Simulation summary

PBEsol+DMFT predicts that Zn3CrZr2 (space group R-3m) has an electronic specific heat coefficient of 25.068 mJ/(mol K²). PBEsol+DMFT gives hexagonal vanadium diboride (VB2) (strained +3% in shear between [0001] and [1-100]) an electronic specific heat coefficient of 3.573 mJ/(mol K²). Experimentally, VB2 (P6/mmm) has a Sommerfeld coefficient of 3.99 mJ/(mol K²) (from the heat capacity, on a strongly textured, nearly single-crystalline sample). PBEsol+DMFT gives Ti3Te5Se (space group R3) an electronic specific heat coefficient of 11.421 mJ/(mol K²). PBEsol+DMFT gives Z-phase CrTaN an electronic specific heat coefficient of 2.940 mJ/(mol K²). PBEsol+DMFT predicts that In2NiSc3 (space group P4/mmm) has an electronic specific heat coefficient of 11.868 mJ/(mol K²). PBEsol+DMFT predicts that the (010) face of CuNi3Co6 (space group Amm2) (12.3 Å thick film) has an electronic specific heat coefficient of 218.9 mJ/(mol K²). PBEsol+DMFT predicts that ZnRh2Ti (space group P4/mmm) has an electronic specific heat coefficient of 3.244 mJ/(mol K²). PBEsol+DMFT predicts that Al2Co5Ti3 (space group P4/mmm) has an electronic specific heat coefficient of 40.14 mJ/(mol K²). PBEsol+DMFT gives Pt2W3Cr3 (space group R32) an electronic specific heat coefficient of 43.296 mJ/(mol K²). PBEsol+DMFT predicts that Cu2V (space group Immm) has an electronic specific heat coefficient of 8.925 mJ/(mol K²). PBEsol+DMFT gives NiRhZr6 (space group Pm-3) an electronic specific heat coefficient of 22.104 mJ/(mol K²). PBEsol+DMFT predicts that Mg2CoCd3 (space group R-3m) has an electronic specific heat coefficient of 17.670 mJ/(mol K²). PBEsol+DMFT gives Na2NiZnO4 (space group P2/m) (-1.2% uniaxial strain along [100]) an electronic specific heat coefficient of 14.984 mJ/(mol K²). PBEsol+DMFT predicts that HfMoPtS6 (space group P3m1) has an electronic specific heat coefficient of 6.174 mJ/(mol K²). PBEsol+DMFT gives Al4IrCo5WTi (space group Pmmm) an electronic specific heat coefficient of 43.88 mJ/(mol K²). PBEsol+DMFT predicts that Co2AgAl4 (space group R-3m) has an electronic specific heat coefficient of 22.645 mJ/(mol K²). PBEsol+DMFT gives Ni2Se (space group Cmcm) (+1% [001] uniaxial strain) an electronic specific heat coefficient of 12.837 mJ/(mol K²). PBEsol+DMFT predicts that Zn3Ti2Hf (space group P4/mmm) has an electronic specific heat coefficient of 3.366 mJ/(mol K²). PBEsol+DMFT gives BiRuO4 (space group Cmcm) an electronic specific heat coefficient of 24.018 mJ/(mol K²). PBEsol+DMFT predicts that Ga2NiHf6 (space group P-62m) (under uniaxial strain of -1.5% in the [0001] direction, other dimensions fixed) has an electronic specific heat coefficient of 22.950 mJ/(mol K²). PBEsol+DMFT gives Nb2H (space group C222) an electronic specific heat coefficient of 4.821 mJ/(mol K²). PBEsol+DMFT predicts that a (100) slab of Rh8Ru (slab thickness ca. 8 Å, Miller indices {110} referred to the underlying cubic lattice) has an electronic specific heat coefficient of 35.289 mJ/(mol K²). PBEsol+DMFT predicts that V2Ga2O7 (space group C2/m) has an electronic specific heat coefficient of 42.59 mJ/(mol K²). PBEsol+DMFT predicts that Pd2PtSe6 (space group R-3) has an electronic specific heat coefficient of 9.207 mJ/(mol K²). PBEsol+DMFT predicts that dimolybdenum carbide (Mo2C) (space group P-31m) has an electronic specific heat coefficient of 5.424 mJ/(mol K²). Experiment gives Mo2C (alpha-Mo2C, orthorhombic, Pbcn) a Sommerfeld coefficient of 6.81 mJ/(mol K²) (polycrystal, nominal composition Mo0.65C0.35, calorimetry). PBEsol+DMFT gives Co5Si (space group P4/mmm) an electronic specific heat coefficient of 90.84 mJ/(mol K²). PBEsol+DMFT predicts that Ru3Al (space group Fm-3m) (on the lattice of Fe3Al) has an electronic specific heat coefficient of 14.304 mJ/(mol K²). PBEsol+DMFT gives ordered TaMo0.75W0.25 (space group P4/mmm) (fixed Ta4Nb3W cell) an electronic specific heat coefficient of 4.146 mJ/(mol K²). PBEsol+DMFT predicts that VB3 (space group C2/m) has an electronic specific heat coefficient of 2.212 mJ/(mol K²). PBEsol+DMFT gives Sn3Ni3Au (space group Cm) an electronic specific heat coefficient of 8.512 mJ/(mol K²). PBEsol+DMFT gives the (001) face of Sn2RuY (space group Cmcm) (3.7 Å thick film) an electronic specific heat coefficient of 14.140 mJ/(mol K²). PBEsol+DMFT gives Al4Rh3 (space group C2/m) an electronic specific heat coefficient of 8.610 mJ/(mol K²).